| Formula | Space group | Method | Remark | Result | expt. |
|---|---|---|---|---|---|
| HRaSbSr | P4/nmm, No. 129 | r²SCAN+rVV10 | - | total magnetic moment per atom 0.00 μB/atom | - |
| Sr(OH)Cl·H2O | Cm, No. 8 | DFT (r2SCAN) | - | mass per unit volume 2.56 g cm⁻³; energy relative to competing phases 23 meV per atom; E_coh 4.03 eV per atom | - |
| AgPRb | P6_3/mmc, No. 194 | r²SCAN+rVV10 | the magnetic order is undecided | maximum on-site magnetic moment 0.10 μB; saturation magnetisation μ_0M_s 0.03 T; absolute value of the spin polarization at EF 55 %; energy of the lowest non-ferromagnetic order relative to the ferromagnetic state 4 meV per magnetic atom | - |
| AgO3V | Pmc2_1, No. 26 | DFT (r2SCAN) | - | cell volume per atom 12.8 Å³/atom | AgO3V (C2/c): volume 14.08 Å³/atom (diffraction) |
| HfTiN | Pmn21 | DFT (PBE) | - | electronic density of states near the Fermi level (within about 0.2 eV) 0.449 states/eV per atom | - |
| SrLaBr5 | P21/c | DFT (r2SCAN) | - | formation energy per atom -2.33 eV per atom | - |
| LiV2O4 | Imma | r²SCAN+U | - | formation energy per atom -2.49 eV per atom | - |
| CdI2 | R-3m | HSE06+D3 | - | cell volume per atom 34.2 Å³/atom | CdI2 (P3m1): volume 35.47 Å³/atom (diffraction) |